DFT results

Fe4BP (space group P-6) was studied in DFT (r2SCAN), where its atomic volume equals 10.2 Å3/atom.

AuCu3-type YIn3 (space group Pm-3m) (at 2 GPa) was studied in DFT (LDA), where its atomic volume equals 22.4 Å3/atom. Experimentally, YIn3 (Pm-3m) at ambient pressure has a volume of 24.33 Å³/atom (diffraction).

lithium lutetium phosphide (Li3LuP2) (space group P-3m1) was studied in DFT (r2SCAN), where its atomic volume equals 15.5 Å3/atom.

lanthanum gold oxide (La3AuO6) (space group P2/m) was studied in DFT (r2SCAN), where its atomic volume equals 15.5 Å3/atom.

defect chalcopyrite cadmium indium telluride was studied in PET-OMAD-S (machine-learned potential), where its atomic volume equals 34.4 Å3/atom. Measurements on it find a volume of 34.10 Å³/atom (diffraction).

TiBiAl2O6 (space group R3) was studied in MACE-MPA-0 (machine-learned potential), where its atomic volume equals 10.7 Å3/atom.

zincite (zinc monoxide) ((0001)-plane biaxial strain: +3.6%) was studied in PBE+D3(BJ), where its atomic volume equals 12.3 Å3/atom. When unstrained ZnO (P63mc) is measured, the volume is 11.90 Å³/atom (293 K, diffraction).

Pb2MoO5 (lead oxymolybdate) (space group Cc) was studied in DFT (r2SCAN), where its atomic volume equals 15.2 Å3/atom. Measurements on Pb2MoO5 (C2/m) find a volume of 16.98 Å³/atom (diffraction).